DFT (r2SCAN) run on Zr₂CuGa₃ in Fmmm finished: shortest Cu–Ga bond length = 2.38 Å, shortest Zr–Ga bond length = 2.92 Å
DFT (PBEsol) run on Al₃B₂As₄Sb in R3m finished: ΔEf = 0.1 eV/atom
rSCAN run on α-Ti in P63/mmc, +2.25% shear strain between [0001] and [11-20] (remark: doubtful: the average over energy may be far from the value at the Fermi level itself, and can even change the other way) finished: N(E) within ~0.2 eV of EF = 0.962 states/eV per atom
DFT (r2SCAN) run on La₂MgPd₄Zn₃ in P4̄m2 finished: bulk resistivity times mean free path along the axis where the product is largest = 17.3 ×10⁻¹⁶ Ω m²
vdW-DF-C09 run on YIrGa₅ in P4/mmm finished: ΔEf = -0.6 eV/atom
r²SCAN+rVV10 run on P4/nmm BiOF(001) on Cmcm NaAlF4(010) finished: separation work = 0.38 J m-2, minimum distance across the interface d_min = 2.31 Å, interface dipole = 0.15 eV
DFT (r2SCAN) run on La₄Rh₇Sb₆ in Im3̄m, 121Sb Mössbauer spectrum finished: antimony isomer shift referenced to InSb = 1.03 mm/s, quadrupole coupling eQV_zz at the Sb site = -5.51 mm/s, Sb-site Vzz = 12.6 ×10²¹ V/m², electric field gradient asymmetry η at the antimony nucleus = 0.00
GW (G₀W₀@r²SCAN) run on PrAlO3 in R-3c (remark: 4f levels left out) finished: calculated Eg (direct) = 6.45 eV, quasiparticle renormalization factor Z at the VBM = 0.79, QP weight at the CBM = 0.85
DFT (r2SCAN) run on YMn₄B₄ in P2/c finished: shortest B–B bond length = 1.70 Å, shortest Mn–B bond length = 2.05 Å, shortest Y–B bond length = 2.69 Å
PBEsol+DMFT run on Mn₂Fe₉Pt in P2/m, Li(Mn), substituted fraction x = 1/6 finished: long-time d-shell moment in the paramagnet (maximum over sites) = 2.282 Bohr magnetons, largest instantaneous d-shell moment m_inst = 2.874 Bohr magnetons
DFT (r2SCAN) run on Y₅Si₃/indium arsenide (001) interface finished: specific interfacial energy = -0.94 J m-2
LAK run on RhPb in P6/mmm finished: ΔEf = -0.1 eV/atom; vs experiment: formation enthalpy = -33 kJ/mol (high-temperature direct synthesis calorimetry)
hybrid DFT (HSE06) run on double perovskite Ba₂SmSbO₆, electrons finished: Seebeck coefficient at 300 K and a carrier concentration of 1e+18 cm⁻³ = -366 uV/K, Seebeck coefficient at 300 K and a carrier concentration of 1e+19 cm⁻³ = -179 uV/K, Seebeck coefficient at 300 K and a carrier concentration of 1e+20 cm⁻³ = -53 uV/K
the study of a defect (r²SCAN, against HSE06's band edges) run on TaBO₄ in I4₁/amd, Cuᵢ finished: defect formation energy (DFE) with EF at the center of the band gap, under defect-favoring growth conditions = 3.69 eV, interstitial incorporation energy of copper from its elemental phase, with the Fermi level at the centre of the band gap = 3.69 eV
DFT (r2SCAN) run on Li₄SrGa in Pmma finished: ΔEf = -0.1 eV/atom
DFT (PBEsol) run on ordered W₀.₂₅Mo₀.₇₅Re in Pmm2 finished: logarithmic average phonon frequency ω_log = 13.8 meV, clean-limit London penetration depth = 58 nm, ξ0 (clean limit) = 13 nm, Fermi-surface variation of the superconducting energy gap Δ = 29 %, λep⟨(ħω)²⟩ = 378 meV²
PBEsol+SOC run on YCuSb₂ in P4/nmm finished: λ = 0.33, Σλ_ν/λ for the three lowest phonon branches (ν = 1–3) = 29 %, superconducting Tc = 0.00 K, Tc^aniso = 0.00 K, phonon-enhanced Sommerfeld coefficient = 3.2 mJ/(K² mol of formula units), spin-summed density of states at the Fermi energy = 0.26 per eV per atom
DFT (r2SCAN) run on (0001) TlScTe₂ surface in R3̄m (remark: may be polar) finished: surface energy γ = 0.6 J m-2
DFT (r2SCAN) run on Ni3PdPt12 in P4/mmm finished: cell volume per atom = 15 Å^3/atom
r²SCAN+rVV10 run on C18H18Cu3N18Na2O6 in P-1 finished: distance to the convex hull = 374 meV atom⁻¹, atomization energy per atom = 4.67 eV/atom, density = 1.96 g cm⁻³
DFT (r2SCAN) run on AcRh₂Sn in R3̄m finished: DOS at EF with SOC = 0.47 per eV per atom
r²SCAN+rVV10 run on (010) Ba₂MgBi₂ surface in Cmc2₁, terminated by Ba over Bi finished: outward shift δz of outer Ba atoms with respect to mid-slab = -0.29 Å
DFT (r2SCAN) run on (103) Ba₂Zn₃As₂O₂ surface in I4/mmm, terminated by ZnO over BaZn, from the bulk band edges finished: surface ionization potential = 3.7 eV
r²SCAN+rVV10 run on P-6m2 WN(0001) on R-3m LiPb(01-12) finished: separation work = 2.92 J m-2, minimum distance across the interface d_min = 2.84 Å, ΔΦ (film relative to the substrate) = 1.49 eV